Computed values

rock-salt strontium telluride; MS2; compression modulus: 35 GPa; vs measured: bulk modulus 40 GPa (powder, high-pressure X-ray diffraction)
Zr<sub>2</sub>CoP<sub>2</sub> (P6<sub>3</sub>/mmc, no. 194); DFT (r2SCAN); unsigned quadrupole coupling constant (QCC) of Co: 98.8 MHz; highest nuclear quadrupole resonance frequency of cobalt: 21.1 MHz
Nb<sub>12</sub>VAl<sub>3</sub> (Pmmm, no. 47); DFT (r2SCAN); Curie temperature: 110 K; mean-field transition temperature T<sub>MF</sub>: 175 K; Curie-Weiss temperature θ<sub>CW</sub>: 175 K; magnon energy bandwidth: 201 meV
Ca<sub>2</sub>MgSbN (P4/mmm, no. 123), holes; HSE06 with spin–orbit coupling; Seebeck coefficient α for a doping density of 1e+18/cm³ at 900 K: 24 μV/K; Seebeck coefficient α for a doping density of 1e+19/cm³ at 900 K: 67 μV/K; Seebeck coefficient α for a doping density of 1e+20/cm³ at 900 K: 118 μV/K
Ca<sub>2</sub>Hf<sub>3</sub>O<sub>8</sub> (P-1, no. 2); hybrid DFT (HSE06); V/N: 13.6 Å^3/atom
CuZn<sub>2</sub>F<sub>8</sub> (C2/m, no. 12); hybrid DFT (HSE06); computed bandgap: 0.00 eV
Y<sub>2</sub>Cu<sub>2</sub>O<sub>5</sub> (Pnma, no. 62); DFT (r2SCAN); per-axis rms displacement of Y atoms from equilibrium at 298 K: 0.069 angstrom; per-axis rms displacement of Cu atoms from equilibrium at 298 K: 0.085 angstrom; per-axis rms displacement of O atoms from equilibrium at 298 K: 0.080 angstrom
tetragonal zircon bismuth vanadate (I4<sub>1</sub>/amd, no. 141), (001) in-plane biaxial strain of -0.8%; DFT (r2SCAN); out-of-plane strain ε<sub>⊥</sub> for the (001) orientation: 0.519 %